BaMn2Bi2 [I4/mmm]
functional: r2SCAN+rVV10
atomic volume: 29.3 Å³/atom

EuScGe2O7 [C2]
functional: DFT (r2SCAN)
atomic volume: 13.3 Å³/atom

tetragonal TlGaTe<sub>2</sub> [I4/mcm, tetragonal]
functional: r2SCAN+rVV10
atomic volume: 30.8 Å³/atom
experiment: volume 30.48 Å³/atom (diffraction)

Tl5AsSe [P21/m]
functional: r2SCAN+rVV10
atomic volume: 30.4 Å³/atom

Ta2MoO8 [Cmm2], +0.8% biaxial strain in the (100) plane
functional: SevenNet-l3i5 (machine-learned potential)
atomic volume: 14.4 Å³/atom

rhombohedral Sc<sub>4</sub>MgRu<sub>2</sub>Ga [R-3m, rhombohedral]
functional: DFT (r2SCAN)
atomic volume: 18.0 Å³/atom

monoclinic CaReN<sub>3</sub> [C2/c, monoclinic]
functional: DFT (r2SCAN)
atomic volume: 15.5 Å³/atom

orthorhombic IrNi<sub>2</sub>Cu<sub>2</sub> [Imm2, orthorhombic]
functional: MACE-MPA-0 (machine-learned potential)
atomic volume: 12.1 Å³/atom